wurtzstannite Cu2ZnSnS4
functional: HSE06
theoretical minimum direct band gap: 1.25 eV

cubic VFeSb (F-43m)
functional: PBEsol
lowest optical-branch frequency at the BZ center (negative for an imaginary mode): 223.1 cm-1
mean κ_lat (T = 300 K): 23.49 W m-1 K-1
average κL at room temperature (isotopically pure): 23.72 W m-1 K-1
measured: thermal conductivity 13 W/(m K) (half-Heusler, 298 K)

cubic Sr2BeTeO6 (Fm-3m)
functional: r2SCAN
formation energy: -2.3 eV/atom

rocksalt LiCl, (110) plane strained biaxially by -1.5%
functional: TPSS
theoretical smallest valence-to-conduction band gap at the same k-point: 6.696 eV
measured: unstrained LiCl (NaCl structure, Fm-3m): band gap 9.5 eV (approximate value)

tetragonal Zr2Cd (I4/mmm)
functional: PBEsol
electrical resistivity due to phonon scattering at room temperature along the least resistive direction: 27.44 micro-ohm cm
ratio of the largest to the smallest principal resistivity: 1.10
resistivity due to phonon scattering at 77 K, calculated with Ziman's formula: 4.95 micro-ohm cm
phonon-limited temperature coefficient of resistivity α (300 K): 0.354 % per K
Drude transport lifetime τtr at room temperature: 9.4 fs
plasma frequency (PBEsol): 4.29 eV

trigonal Mg2PbP2 (P-3m1)
functional: HSE06
theoretical minimum direct band gap: 1.20 eV

cubic NaCaAs (F-43m)
functional: r²SCAN+rVV10
average volume per atom: 27 Å³ per atom

zincblende GaP, (001) plane strained biaxially by +0.8%
functional: r2SCAN
average volume per atom: 20 Å³ per atom
measured: unstrained GaP (F-43m): volume 20.24 Å³/atom (diffraction)

orthorhombic SiS2 (Ibam)
functional: r²SCAN+rVV10 with independent particles and HSE06's gap, at 589 nm
birefringence Δn at 589 nm for a photon energy below the direct gap: 0.215
sub-direct-gap refractive index n(589 nm): 2.13

NiB (Cmcm), -3.6% biaxial strain in the (100) plane
functional: CHGNet 0.3.0 (machine-learned potential)
total energy per atom referenced to zero strain: 14.03 meV per atom
average in-plane stress (tensile positive): -8.743 GPa

hexagonal Mo4ReP5 (P-6m2)
functional: linear response in r²SCAN
dimensionless e-ph coupling constant: 0.41

trigonal SrMg2N2 (P-3m1), (0001) plane strained biaxially by -0.8%
functional: HSE06+D3(BJ)
theoretical E_gap: 3.0 eV

BiFeO3 (Pna21)
functional: r2SCAN
theoretical E_gap: 1.8 eV

orthorhombic Hg3SnF6 (Pbca), NM calculation
functional: r2SCAN
formation energy: -1.9 eV/atom

Hf3SnSe2S6, neutral selenium vacancy in a sheet, 36 atoms per supercell
functional: RPBE
electron affinity (EA): 5.2 eV

hexagonal ZrRhB (P-62m)
functional: PBE
magnetic moment: 0.0 μB per atom

trigonal ordered Sr0.5Ca0.5MnO3 (P312)
functional: r²SCAN+U
average volume per atom: 13 Å³ per atom

tetragonal B3N2P (I-4m2)
functional: PBE
lowest optical-branch frequency at the BZ center (negative for an imaginary mode): 354.2 cm-1
average ε∞: 7.386
directionally averaged long-wavelength refractive index: 2.718

B-Nb2O5 (C2/c)
functional: HSE06
theoretical E_gap: 4.1 eV
measured: Nb2O5 (phase not stated): band gap 3.49 eV

triclinic PBr2Cl (P-1)
functional: r²SCAN+D4
density: 2.92 g/cc

rhombohedral Zn3CoScO6 (R3m)
functional: r²SCAN+U
magnetic moment: 0.0 μB per atom

BiSbSTe2, sheet, two layers, parallel, Te over Sb
functional: r²SCAN+D3(BJ)
bilayer E_bind per unit area: 0.295 J m-2

Cu2MnAl Heusler alloy (Fm-3m)
functional: PBEsol
average current spin polarisation with electron–phonon scattering alone: 58 %
phonon-limited current spin polarization P, maximized over direction: 58 %
absolute value of the average spin polarisation of the phonon-limited current: 58 %
electrical resistivity due to phonon scattering at room temperature along the least resistive direction: 6.43 micro-ohm cm

tetragonal Pt4CuGaGe (P4/mmm)
functional: a learned potential, which relaxed it where DFT didn't
MLIP equilibrium volume V0: 14.77 Å³ per atom
formation energy of the structure optimised solely with a machine-learnt potential: -0.462 eV/atom
energy above hull after MLIP-only relaxation: 6 meV per atom